DFT results

At the HSE06 level, zinc ultraphosphate (ZnP₄O₁₁) in P2₁/c shows a calculated band gap Eg of 7.04 eV.

At the r2SCAN+rVV10 level, ordered Sn₀.₇₅Ge₀.₂₅Se in P2/c shows an average volume of tin atoms by Bader partitioning of 23.6 Å3, an average volume of germanium atoms by Bader partitioning of 19.8 Å3 and an average volume of selenium atoms by Bader partitioning of 29.6 Å3.

At the r2SCAN+rVV10 level, Rb₂LiDyBr₆ in Fm3̄m shows an electron density-of-states effective mass of 3.5 mₑ, a 300 K effective density of conduction-band states NC of 1.6e+20 cm^-3, an energy separation to the next conduction band of 0.00 eV, a hole effective mass of 1.5 mₑ, a hole density-of-states effective mass of 6.3 mₑ and a 300 K effective density of valence-band states NV of 4e+20 cm^-3.

According to r²SCAN, calcium pyrovanadate (Ca₂V₂O₇) in P1̄ has a static dielectric constant ε0 of 13.6.

At the PBEsol level, monoclinic WO3 in P21/c (at 5 GPa) shows a softest optical mode frequency at q = 0 (negative if unstable) of 41.26 cm^-1.

At the r²SCAN level, NiRh4CuAl2 in P4/mmm shows a principal EFG component Vzz at the Cu site of 0.50 ×10²¹ V/m², a Cu quadrupolar asymmetry parameter ηQ of 0.00, a magnitude of e²qQ/h at the Cu site of 2.66 MHz and a max. NQR freq. (Cu) of 1.33 MHz.

According to r2SCAN+rVV10, CsPb₂NpCl₈ in P1̄ has a 300 K effective density of valence-band states NV of 9.1e+20 cm^-3, an energy offset ΔE to the next same-spin valence band of 0.07 eV and an absolute VBM↑–VBM↓ separation of 2.14 eV.

According to HSE06, Sr₃InRhO₆ in R3̄c has a high-frequency relative permittivity of 4.19, a RI of 2.05, a Δn of 0.205, a below-gap reflectance of 0.118 and an electronic polarizability of 18.8 Å³ per formula unit.

According to r2SCAN+rVV10, C₁₆H₁₂N₄O₄Zn in C2/c has a ratio of bulk modulus to shear modulus of 3.03, a longitudinal acoustic velocity of 4.60 km/s, a transverse sound velocity of 2.20 km/s, a mean acoustic wave velocity of 2.48 km/s, a Debye characteristic temperature of 343 K and a κL,min of 1.1 W/mK.

According to r²SCAN, Sr2AgAu3In4 in P-4m2 has a Re(ε) at 633 nm of -15 and an imaginary part of the relative permittivity at 633 nm of 18.

According to r²SCAN, fcc lanthanum(III) hydride has an energy above the convex hull of 0.0 meV/atom, an atomization energy per atom of 3.41 eV/atom and a mass density of 5.45 g/cm^3. As measured, LaH3 (Fm-3m) has a density of 5.36 g/cm³ (face-centred cubic).

According to r²SCAN, Na₃SmTb₂S₆ in C2/m (remark: 4f levels left out) has an energy above the convex hull of 1 meV/atom and a mass density of 4.37 g/cm^3.

At the r²SCAN level, CaCN2 in R-3m shows an energy above the convex hull of 0.0 meV/atom, an atomization energy per atom of 5.84 eV/atom and a mass density of 2.30 g/cm^3. In experiments on it, the density is 2.29 g/cm³ (hexagonal, 298 K).

At the r²SCAN level, Ga₄Si₃O₁₂ in I4̄2d shows a compression modulus of 201 GPa.

At the r2SCAN+rVV10 level, vacancy-ordered double perovskite Cs₂ZrCl₆ (111) deposited on rhombohedral RbLaO₂ (0001) shows a separation work of 0.266 J/m2, a shortest nearest-neighbor distance across the interface of 3.35 angstrom and an interface dipole potential of 1.48 eV.

According to r2SCAN+rVV10, Cu₂InS₃ in Fdd2 has a shear modulus μ of 25 GPa and a Young modulus of 68 GPa.

According to r²SCAN, YbRu₂O₆ in P3̄1m has a magnitude of e²qQ/h at the O site of 3.78 MHz and a max. NQR freq. (O) of 1.11 MHz.

According to HSE06 + SOC, n-type conduction in ScAlSe₃ in Ama2 has a maximum PF/τ at 300 K of 12 ×10¹⁰ W/(m K² s), a maximum PF/τ at 600 K of 32 ×10¹⁰ W/(m K² s) and a maximum PF/τ at 900 K of 47 ×10¹⁰ W/(m K² s).

According to r2SCAN+rVV10, C₆H₇NS in Pc has a shear modulus μ of 5.8 GPa, a Young modulus of 15.4 GPa, a Poisson's ratio (μ) of 0.33, a mass density of 1.40 g/cm^3, a bulk modulus B of 9.5 GPa and an AU of 4.5.

At the r2SCAN+rVV10 level, PbS in Cmcm shows a calculated smallest direct gap including spin–orbit coupling (SOC) of 1.05 eV. Measurements on PbS (rocksalt, Fm-3m) find a smallest direct gap of 0.41 eV (300 K).

According to r2SCAN+rVV10, Rb₂Cr₂TiSe₆ in C2/m has a μ_Cr of 2.91 μ_B and a μ_Ti of 0.09 μ_B.

According to r2SCAN+U+rVV10, Cs₃Ag₂MnCl₈ in P3̄m1 has a n(Cs 5p) per atom summed over filled states of 6.0, a centroid of the occupied Cs 5p PDOS (EF = 0) of -6.97 eV, a n(Ag 4d) per atom summed over filled states of 9.8, a centroid of the occupied Ag 4d PDOS (EF = 0) of -2.44 eV, a n(Mn 3d) per atom summed over filled states of 5.1 and a centroid of the occupied Mn 3d PDOS (EF = 0) of -3.81 eV.

At the LDA level, Sr substituting for Ir in IrN2 in P21/c (1 in 12) (remark: doubtful: it includes the strain energy of another functional's geometry) shows an energy of substitution of 1.33 eV.

At the PBEsol level, AgGaSe2 in R-3m shows a volume of 23.4 Å³ per atom. Experimentally, AgGaSe2 (I-42d) has a volume of 24.26 Å³/atom (diffraction).

At the r²SCAN level, La2NiPt4Sb3 in P-4m2 shows a mass density of 11.4 g/cm^3.

At the r²SCAN level, Hf₂Cu₂Ga₃ in C2/m shows a volume of 15.8 Å³ per atom.

At the r2SCAN + SOC level, YCu₂InO₄ in P3̄m1 (remark: The undoped crystal's own electrons and holes change the coefficient by 10 μV/K or more up to 10¹⁸ per cm³ at 600 K and up to 10¹⁹ at 900 K, and the second set's often at heavier doping and lower temperature too. Those values, of which some even have their sign reversed, hang on the gap, and on giving electrons and holes the same relaxation time. r2SCAN usually makes a gap too narrow. HSE06 gives these bands a gap of 1.89 eV) shows an undoped thermopower S at 600 K with relaxation time inversely proportional to the DOS of -722 uV/K and an undoped thermopower S at 900 K with relaxation time inversely proportional to the DOS of -486 uV/K.

According to r²SCAN, ordered ScGa₀.₂Al₀.₈ in P4/mmm has a principal EFG component Vzz at the Ga site of -0.35 ×10²¹ V/m², a Ga quadrupolar asymmetry parameter ηQ of 0.00, a magnitude of e²qQ/h at the Ga site of 1.45 MHz and a max. NQR freq. (Ga) of 0.725 MHz.

According to r²SCAN, Tl₄CaCdO₈ in R3m has a solar absorptance of an opaque sample of 81 %, a VLT (10 nm film) of 70 %, an energy width ΔE of the hyperbolic window of 0.00 eV and a mean imaginary dielectric constant ε₂ due to interband transitions at wavelengths of 800 to 2500 nm of 1.4.

According to r²SCAN, MoRuP₂ in P6₃/mmc has a magnitude of e²qQ/h at the Ru site of 16.1 MHz, a max. NQR freq. (Ru) of 4.84 MHz, a principal EFG component Vzz at the P site of 0.72 ×10²¹ V/m² and a P quadrupolar asymmetry parameter ηQ of 0.00.

At the HSE06 level, BeSb₂ in C2/c shows a calculated band gap Eg of 0.62 eV.

According to a dielectric-dependent hybrid + SOC, SrHfO3/LaSc0.75Y0.25O3 on KTaO3(001) has a VBM of SrHfO₃ relative to LaSc₀.₇₅Y₀.₂₅O₃ of -0.530 eV, a calculated band gap Eg of SrHfO₃ of 6.313 eV and a calculated band gap Eg of LaSc₀.₇₅Y₀.₂₅O₃ of 6.356 eV.